| Formula | Space group | Method | Isochoric heat capacity CV at T = 50 K [J/(mol K)] | Isochoric heat capacity CV at T = 100 K [J/(mol K)] | Isochoric heat capacity CV at T = 200 K [J/(mol K)] | Isochoric heat capacity CV at T = 298 K [J/(mol K)] | Isochoric heat capacity CV at T = 600 K [J/(mol K)] | Isochoric heat capacity CV at T = 1000 K [J/(mol K)] | experimental value |
|---|---|---|---|---|---|---|---|---|---|
| VCo3 | Pm-3m | DFT-r2SCAN | 13.6 | 51.2 | 82.8 | 91.6 | 97.6 | 99.2 | - |
| triclinic CuCd₂(PO₄)₂ | #2 | DFT-r2SCAN | 47 | 105 | 178 | 222 | 285 | 308 | - |
| CaSnIrO6 | P-31c | DFT-r2SCAN | 26.1 | 68.4 | 132.3 | 169.2 | 207.0 | 217.8 | - |
| cubic BaSrAuAs | #216 | r2SCAN+rVV10 | 62.4 | 87.2 | 96.4 | 98.0 | 99.2 | 99.6 | - |
| tetragonal HfVGe | #129 | DFT-r2SCAN | 15.6 | 41.7 | 63.0 | 69.0 | 73.2 | 74.4 | - |
| orthorhombic TbNiIn₂ | #63 | DFT-r2SCAN | 42.8 | 76.8 | 93.2 | 96.8 | 98.8 | 99.6 | - |
| NiMnTi2O6 | R3 | r2SCAN+U | 16 | 65 | 147 | 189 | 231 | 242 | - |
| CsCl-type IrGa | Pm-3m | DFT-r2SCAN | 16.0 | 34.2 | 45.0 | 47.6 | 49.2 | 49.6 | - |
| hexagonal lithium zinc antimonide (LiZnSb) | - | DFT-r2SCAN | 24.9 | 50.7 | 66.9 | 71.1 | 73.8 | 74.4 | - |
| orthorhombic NiGaS₂ | #24 | DFT-r2SCAN | 22.8 | 49.2 | 78.8 | 89.2 | 96.8 | 98.8 | - |
| monoclinic lanthanum oxyorthosilicate (La2SiO5) | #15 | DFT-r2SCAN | 30.4 | 72.0 | 123.2 | 150.4 | 182.4 | 192.8 | - |
| LiBaMnO3 | Cmcm | r2SCAN+U | 24.0 | 54.6 | 99.0 | 121.2 | 141.0 | 146.4 | - |
| rhombohedral magnesium sulfide (MgS) | #160 | DFT-r2SCAN | 8.0 | 21.2 | 37.6 | 43.6 | 48.2 | 49.2 | MgS (Fm-3m): heat capacity = 45.6 J/(mol K) (298.15 K, evaluated compilation) |
| Zr2FePdSb2 | I-42d | DFT-r2SCAN | 36.0 | 93.0 | 130.8 | 141.0 | 147.6 | 148.8 | - |
| hexagonal In₃PO₄ | #173 | DFT-r2SCAN | 66.4 | 103.2 | 136.0 | 155.2 | 182.4 | 192.8 | - |
| hexagonal CoAuS₂ | #194 | DFT-r2SCAN | 22.0 | 42.4 | 73.2 | 85.6 | 96.0 | 98.4 | - |